compound, source, unit cell volume [Å³]
"TbCr3(BO3)4 (R32, hexagonal axes, 60 atoms per cell, 295 K, powder XRD)", lab-measured, 582.1